Computed values

compound; symmetry; case; theory; remark; result; measured
V12Ga3Ge; Pmmm; -; r²SCAN; -; formation enthalpy -0.27 eV/atom; -
CaGeO3; P-1, no. 2; O vacancy (V_O), 2i site at (0.36, 0.88, 0.62); HSE06; further charges may be stable; "charge-state transition level (0/2+) referenced to the VBM 2.30 eV; charge-state transition level (0/2+) under the CBM 2.93 eV"; -
CrCu4Sn; F-43m; -; r²SCAN; -; mean atomic volume 13.8 Å³ per atom; -
Ca3Ba2O5; I4/mmm, no. 139; -; r²SCAN; -; formation enthalpy -2.82 eV/atom; -
In2Mn2Ge; P-3m1, no. 164; -; r²SCAN; -; formation enthalpy -0.04 eV/atom; -
SbSiTe3; R-3, no. 148; As-on-Te substitution (As_Te); HSE06; -; "charge-state transition level (1−/0) referenced to the VBM 0.01 eV; charge-state transition level (1−/0) under the CBM 0.91 eV"; -
PaScBr6; C2/m, no. 12; -; r2SCAN+rVV10; -; "mdh* 4.5 m_0; effective density of states for holes at T = 300 K 2.4e+20 cm⁻³; E(VB) − E(VB−1) in the spin channel of the valence-band maximum 0.42 eV"; -
demicheleite-(Cl) (BiSCl); -; -; revTPSS; -; mean atomic volume 26.9 Å³ per atom; volume 25.79 Å³/atom (diffraction)
Cs5I3Br2; C2/m, no. 12; -; r2SCAN+rVV10; -; formation enthalpy -1.86 eV/atom; -
Sc2SbTe(110); P4/mmm, no. 123; 5.8 Å thick film; r²SCAN; doubtful; work function Φ 3.76 eV; -
InAsTe3; R3m, no. 160; -; HSE06; -; "calculated lowest direct bandgap 1.42 eV; calculated band gap in the presence of spin-orbit coupling 0.77 eV"; -
AlW3; Pm-3n, no. 223; -; r²SCAN; -; mean atomic volume 15.3 Å³ per atom; -
YLaO3; P21/m, no. 11; -; r²SCAN; -; "C44 64.1 GPa; C55 18.3 GPa; C66 39.5 GPa; C15 6.4 GPa; C25 2.7 GPa; C35 15.4 GPa"; -
ZnCo4Sc; F-43m, no. 216; -; r²SCAN; -; mean atomic volume 12.9 Å³ per atom; -
RhHo; Pm-3m, no. 221; -; r²SCAN; -; "Re(ε) at 633 nm -5.8; absorptive part ε2 of the complex permittivity for 633 nm light 9.4"; -
CoFe7; Immm, no. 71; -; r²SCAN; -; "C44 41.8 GPa; C55 112 GPa; C66 107 GPa"; -
Pb2P2S6; P21/c; -; r²SCAN; -; "nearest-neighbour P–S distance 2.02 angstrom; nearest-neighbour Pb–S distance 3.01 angstrom"; -
GeSb2Te4; Pbam; -; r2SCAN+rVV10; -; "mean energy of the filled antimony 5p states measured from the valence band edge -3.70 eV; Te 5s orbital occupancy per atom 1.9; mean energy of the filled tellurium 5s states measured from the valence band edge -11.25 eV; Te 5p orbital occupancy per atom 4.2; mean energy of the filled tellurium 5p states measured from the valence band edge -2.79 eV"; -
C14H11F6N2OP; P-1, no. 2; -; r2SCAN+rVV10; -; "effective electron mass at 6° to the a* axis 0.97 m_0; effective electron mass at 19° to the c direction 3.6 m_0; effective mass of electrons at an angle of 16° to the crystallographic b axis 11 m_0"; -
SnTlCaNa; F-43m, no. 216; -; PET-OMat-S (machine-learned potential); without LO-TO splitting; highest-frequency Γ mode without LO–TO splitting 154 cm^-1; -
Ra2OAtF; C2/m, no. 12; -; r2SCAN+rVV10 shifted to the HSE06 gap; -; "refractive index at 589 nm in a direction 29° from the a axis 1.93; n(589 nm) at 59° from c 1.97; refractive index nb at 589 nm 1.97"; -
inverse perovskite AlSc3C; -; -; r²SCAN; -; "visible light transmittance of a film 10 nm thick 24 %; quasi-static Q_LSPR (−ε1/ε2) at 633 nm 0.00; reflectance at 633 nm 40 %; polarization contrast in reflectance at 633 nm 0 points; mean interband contribution to Im ε between 800 and 2500 nm 18.7; volume-normalized absorption cross-section of a small spherical particle in water, averaged over λ = 700–1350 nm 5.1 μm² per μm³"; -
hexagonal MoSe2 (0001)/perovskite LaRhO3 (110); -; -; r2SCAN+rVV10; -; "work of separation W_sep 0.76 J m⁻²; minimum distance across the interface d_min 2.50 angstrom; interfacial dipole 0.51 eV"; -
Cu8YSr7O16; I4/mmm, no. 139; -; r2SCAN+U; -; net spin moment 0.00 μB/atom; -